formula; space group; method; remark; result; lab value
Ag1 La1 Se3 Sr1; Cmcm; r2SCAN+rVV10; -; "energy above the hull (EAH) 19 meV per atom; crystal binding energy relative to isolated atoms 4.71 eV atom⁻¹; density 5.81 g/cm³"; -
Ca1 Cl6 In1 Pu1; P-31c; r2SCAN+U; -; "energy above the hull (EAH) 32 meV per atom; density 3.41 g/cm³"; -
Al1 Bi1 Mn1 O5; Pbam; r2SCAN+U; -; "energy above the hull (EAH) 15 meV per atom; density 6.93 g/cm³; DFT+SOC formation energy -2.129 eV atom⁻¹"; -
CeZnGeO; P4/nmm; r²SCAN; One compound that might be among its lowest competing phases, Ce16O27 (from the Materials Project, space group P1, with 86 atoms in its primitive cell), went uncalculated, so the energy above the hull may be too low; energy above the hull (EAH) 0.0 meV per atom; -
C12H18N4O6U; P-1; r2SCAN+rVV10; -; "energy above the hull (EAH) 161 meV per atom; crystal binding energy relative to isolated atoms 4.87 eV atom⁻¹; density 2.37 g/cm³; DFT+SOC formation energy -0.557 eV atom⁻¹"; -
Hf1 S2; Fd-3m; r²SCAN; -; "energy above the hull (EAH) 9 meV per atom; crystal binding energy relative to isolated atoms 5.89 eV atom⁻¹; density 5.80 g/cm³; DFT+SOC formation energy -1.793 eV atom⁻¹"; Hf1 S2 (hexagonal, P-3m1): density 6 g/cm³
K5Tl(CO3)Se3; P-1; r²SCAN; -; "energy above the hull (EAH) 0.0 meV per atom; crystal binding energy relative to isolated atoms 3.78 eV atom⁻¹; density 3.69 g/cm³; DFT+SOC formation energy -1.472 eV atom⁻¹"; -
Hf2 Li1 Na3 Te6; C2/m; r2SCAN+rVV10; -; "energy above the hull (EAH) 2 meV per atom; crystal binding energy relative to isolated atoms 3.87 eV atom⁻¹; density 5.86 g/cm³; DFT+SOC formation energy -1.080 eV atom⁻¹"; -
Ba1 O5 Pd1 Pr2; P4/mbm; r²SCAN; 4f levels left out; "energy above the hull (EAH) 0.0 meV per atom; density 7.28 g/cm³"; -
AcH2F6; C2/m; r²SCAN; -; "energy above the hull (EAH) 88 meV per atom; crystal binding energy relative to isolated atoms 4.21 eV atom⁻¹; density 5.02 g/cm³; DFT+SOC formation energy -2.709 eV atom⁻¹"; -
Lu2 O12 W3; C2/c; r²SCAN; -; "energy above the hull (EAH) 0.0 meV per atom; crystal binding energy relative to isolated atoms 6.75 eV atom⁻¹; density 8.23 g/cm³; DFT+SOC formation energy -2.819 eV atom⁻¹"; -
Cs3LaAc2S6; C2/m; r2SCAN+rVV10; -; "energy above the hull (EAH) 3 meV per atom; crystal binding energy relative to isolated atoms 4.92 eV atom⁻¹; density 4.84 g/cm³; DFT+SOC formation energy -2.189 eV atom⁻¹"; -